compound; space group; case; functional; remark; result; measured
AgTeO4; P-1, #2; -; HSE06; -; "computed direct band gap 1.99 eV; computed electronic band gap Eg with SOC included 1.75 eV"; -
LaSi2P6; Cmc21, #36; -; HSE06; -; computed direct band gap 1.44 eV; -
Sc3AuO6; P-1, #2; -; HSE06; -; "computed direct band gap 3.63 eV; computed electronic band gap Eg with SOC included 3.53 eV; computed spin-orbit-corrected direct band-gap energy 3.70 eV"; -
Na3OsN3; Cmcm; -; HSE06; -; "computed direct band gap 3.31 eV; computed electronic band gap Eg with SOC included 3.27 eV; computed spin-orbit-corrected direct band-gap energy 3.31 eV"; -
CrMoO5; P-1; -; r2SCAN+rVV10; -; computed direct band gap 0.44 eV; -
rutile manganese difluoride; -; -; HSE06+D3; D3 may have made this false; computed direct band gap 4.86 eV; band gap = 9.0 eV (rutile)
UBa2S6; P42/nmc, #137; -; HSE06; -; computed direct band gap 2.06 eV; -
CoPb2TeO6; R-3, #148; -; HSE06; -; "computed direct band gap 3.51 eV; computed electronic band gap Eg with SOC included 3.36 eV"; -
C14H12ClNO3; P-1; -; HSE06; -; "computed direct band gap 3.71 eV; computed electronic band gap Eg with SOC included 3.69 eV"; -
LaCeBeN3; P21/m; -; r2SCAN; -; computed direct band gap 1.11 eV; -
MnPbKBr5; C2/c, #15; -; HSE06; -; "computed direct band gap 4.24 eV; computed electronic band gap Eg with SOC included 3.45 eV"; -
MoTiFeO6; P42nm, #102; -; HSE06; -; computed direct band gap 1.20 eV; -
Rb3SbSe4; I-43m, #217; -; r2SCAN+rVV10; -; "computed direct band gap 1.91 eV; computed electronic band gap Eg with SOC included 1.86 eV"; -
SnAlLiO4; Imma, #74; -; HSE06; -; "computed direct band gap 4.87 eV; computed electronic band gap Eg with SOC included 4.87 eV; computed spin-orbit-corrected direct band-gap energy 4.87 eV"; -
CaKCsI4; I4mm, #107; -; HSE06; -; "computed direct band gap 4.82 eV; computed electronic band gap Eg with SOC included 4.47 eV; computed spin-orbit-corrected direct band-gap energy 4.50 eV"; -
Li2TeBr6; P-31m, #162; -; r2SCAN+rVV10; -; "computed direct band gap 2.48 eV; computed electronic band gap Eg with SOC included 2.12 eV"; -
Ga4NdNaSe8; Fddd, #70; -; HSE06; 4f levels left out; computed direct band gap 2.39 eV; -
Zn3P2S8; P-4n2; on the r2SCAN structure; QSGW with the vertex; -; computed direct band gap 4.39 eV; band gap = 3.12 eV (optical)
zircon-type dysprosium vanadate; -; -; r2SCANh; 4f levels left out; computed direct band gap 4.26 eV; band gap = 3.72 eV (powder, diffuse reflectance)
chalcopyrite cadmium germanium phosphide; I-42d, #122; -; r2SCAN; -; computed direct band gap 1.25 eV; band gap = 1.8 eV (chalcopyrite, 298 K)
ZnCd2Hg2Te5; I-4m2, #119; -; r2SCANh; -; "computed direct band gap 0.90 eV; crystal density 6.54 g/cm³; E_hull (compound itself excluded from the hull) 10 meV/atom"; -
Li4GeV2SiO10; P-4m2, #115; -; HSE06; -; computed direct band gap 3.91 eV; -
beta-sodium tetrahydroborate; P42/nmc, #137; -; rVV10; -; computed direct band gap 6.25 eV; -
Al2MgSiN4; Pmn21, #31; -; HSE06; -; computed direct band gap 5.66 eV; -